Simulation summary

- Sr<sub>3</sub>Pt<sub>7</sub>Si<sub>2</sub> (R-3m): r²SCAN calculated E<sub>g</sub> (with SOC) 0.00 eV
- La<sub>2</sub>Pt<sub>2</sub>Cu (C2/m): r²SCAN La 5d partial density of states at the Fermi level per eV per La atom 0.71, La 4f partial density of states at the Fermi level per eV per La atom 0.069, Pt 5d partial density of states at the Fermi level per eV per Pt atom 0.17, Cu 3d partial density of states at the Fermi level per eV per Cu atom 0.093
- BaPb<sub>2</sub>Ti<sub>2</sub>O<sub>7</sub> (R32): r²SCAN minimum titanium–oxygen bond distance d<sub>min</sub> 1.81 Å, minimum lead–oxygen bond distance d<sub>min</sub> 2.23 Å, minimum barium–oxygen bond distance d<sub>min</sub> 2.75 Å
- BaGa<sub>2</sub>Ge<sub>2</sub>O<sub>8</sub> (P2<sub>1</sub>/c), Al-for-Ge substitution (AlGe), 4e site (0.06, 0.08, 0.74): HSE06 (remark: further charges may be stable) acceptor ionization energy (0/1−) 1.34 eV, (0/1−) level's depth below the conduction band minimum 3.98 eV
- Hf3W2MoB4 (Amm2): r²SCAN B<sub>0</sub> 248 GPa
- Ra<sub>3</sub>MgNb<sub>2</sub>O<sub>9</sub> (P-3m1): r²SCAN electron effective mass m* 1.20 m0
- BaOsFeO<sub>6</sub> (P312), neutral vacant O site (VO), simulation box of 27 atoms: r²SCAN largest single-site spin moment (m<sub>max</sub>) 2.732 μ_B
- Sr<sub>2</sub>MgNi<sub>3</sub>Sn<sub>4</sub> (P-4m2): r²SCAN Sr 4d partial density of states at the Fermi level per eV per Sr atom 0.41, Ni 3d partial density of states at the Fermi level per eV per Ni atom 0.61, Sn 5s partial density of states at the Fermi level per eV per Sn atom 0.034, Sn 5p partial density of states at the Fermi level per eV per Sn atom 0.48
- Nb<sub>2</sub>SnTe<sub>6</sub> (C2/m): LDA density of states within about 0.4 eV of the Fermi energy 0.512 states/eV per atom
- Ti<sub>11</sub>CrGa<sub>6</sub> (P-62m), double counting: fixed, bands: pbesol, kelvin: 300: PBEsol+DMFT at 300 K with a fixed double counting spectral weight on magnetic ions normalised to the total at the poorer edge of the DMFT energy gap, assigned 0 if there is no gap or a broad band sets it 0.00 %
- Sc<sub>2</sub>PtSn (P4/mmm): r²SCAN ε<sub>2</sub> at 0.5 eV excluding the intraband (Drude) term 29, ε<sub>2</sub> at 0.75 eV excluding the intraband (Drude) term 33, ε<sub>2</sub> at 1 eV excluding the intraband (Drude) term 29, ε<sub>2</sub> at 1.25 eV excluding the intraband (Drude) term 34, ε<sub>2</sub> at 1.5 eV excluding the intraband (Drude) term 29, ε<sub>2</sub> at 2 eV excluding the intraband (Drude) term 16
- LiUNbO<sub>6</sub> (P2<sub>1</sub>/c): r2SCAN shifted to the HSE06 gap refractive index at 589 nm for light polarized along c 2.09, n<sub>b</sub>(589 nm) 2.10, RI (589 nm, ⊥ bc plane) 2.10
- KHoS<sub>2</sub> (R-3m), electrons as charge carriers: HSE06 absolute Seebeck coefficient S(T = 900 K) at doping level N = 1e+18 cm⁻³ -676 μV K⁻¹, absolute Seebeck coefficient S(T = 900 K) at doping level N = 1e+19 cm⁻³ -478 μV K⁻¹, absolute Seebeck coefficient S(T = 900 K) at doping level N = 1e+20 cm⁻³ -284 μV K⁻¹, absolute Seebeck coefficient S(T = 900 K) at doping level N = 1e+21 cm⁻³ -116 μV K⁻¹
- CoMn<sub>2</sub>Se<sub>4</sub> (C2/m): r²SCAN calculated E<sub>gap</sub> 0.00 eV
- CsBiMgI6 (P312): r2SCAN+rVV10 mean atoms-in-molecules (AIM) charge on Cs 0.84 e, mean atoms-in-molecules (AIM) charge on Bi 1.22 e, mean atoms-in-molecules (AIM) charge on Mg 1.68 e, mean atoms-in-molecules (AIM) charge on I -0.62 e
- Lu2MgO4 (Fd-3m): a hybrid's calculation of manganese's light (HSE06 ΔSCF on r2SCAN+U's structure, scaled to measurement) photon energy of Mn(II) emission 2.52 eV
- RbAgF<sub>3</sub> (I4/mcm), electrons as charge carriers: r2SCAN+SOC (remark: The undoped crystal's own electrons and holes change the coefficient by 10 μV/K or more up to 10²¹ per cm³ at 300 K, up to 10²¹ at 600 K and up to 10²¹ at 900 K, and the second set's often at heavier doping and lower temperature too. Those values hang on the overlap, and on giving electrons and holes the same relaxation time. r2SCAN can close a real gap. HSE06 gives these bands no gap) absolute Seebeck coefficient S(T = 900 K) at doping level N = 1e+18 cm⁻³ -2 μV K⁻¹, absolute Seebeck coefficient S(T = 900 K) at doping level N = 1e+19 cm⁻³ -2 μV K⁻¹, absolute Seebeck coefficient S(T = 900 K) at doping level N = 1e+20 cm⁻³ -3 μV K⁻¹, absolute Seebeck coefficient S(T = 900 K) at doping level N = 1e+21 cm⁻³ -3 μV K⁻¹
- Ba<sub>3</sub>MoN<sub>3</sub> (P6<sub>3</sub>/m): r2SCAN+rVV10 (remark: metallic, and in good metals electrons carry most of the heat) B/G 1.88, longitudinal sound velocity 3.80 km/s, sound velocity v<sub>T</sub> (shear mode) 2.12 km/s, v<sub>m</sub> 2.36 km/s, Debye temperature 243 K, κ<sub>min</sub> 0.54 W m⁻¹ K⁻¹
- SrTiTeO<sub>6</sub> (P312): r²SCAN ∂E<sub>g</sub>/∂p 18.4 meV/GPa, calculated derivative of the band gap with respect to ln V -1.70 eV, calculated volume deformation potential of the minimum direct band gap -0.94 eV, bulk modulus −V(∂P/∂V) 92.7 GPa
- Au<sub>4</sub>Ga<sub>3</sub>Sb<sub>3</sub> (P3m1): r²SCAN Au 5d partial density of states at the Fermi level per eV per Au atom 0.11, Ga 4s partial density of states at the Fermi level per eV per Ga atom 0.13, Ga 4p partial density of states at the Fermi level per eV per Ga atom 0.24, Sb 5s partial density of states at the Fermi level per eV per Sb atom 0.052, Sb 5p partial density of states at the Fermi level per eV per Sb atom 0.47
- TiRh6Al5 (Cmmm): r²SCAN density of states at the Fermi level 0.40 per eV per atom
- NH<sub>4</sub>Sn(HPO<sub>4</sub>)F (Pnma): r2SCAN+rVV10 number of 2p electrons per nitrogen atom in filled states 4.2, DOS-weighted average of E − E<sub>VBM</sub> over occupied N 2p states -7.91 eV, number of 1s electrons per hydrogen atom in filled states 0.4, DOS-weighted average of E − E<sub>VBM</sub> over occupied H 1s states -7.98 eV, number of 5s electrons per tin atom in filled states 1.6, DOS-weighted average of E − E<sub>VBM</sub> over occupied Sn 5s states -3.48 eV
- VFe<sub>4</sub>Ir<sub>15</sub> (P4/mmm): r²SCAN size of the spin moment per iron atom with spin-orbit interaction included 3.22 μ_B
- Chevrel-phase YMo6S8 (R-3), (11-20) surface, ending in half a plane of S over half a plane of S and Mo: r²SCAN mean in-plane tensile surface stress 1.1 N/m